| Formula | Space group | System | experiment | Theory | Calculated band gap [eV] |
|---|---|---|---|---|---|
| 1T-TiSe2 | P-3m1 | +2.4% uniaxial strain along [11-20] | unstrained TiSe2 (1T, normal state (1x1x1), P-3m1): band gap = 0.07 eV (300 K, earlier equilibrium experiments) | N12-SX | 0.00 |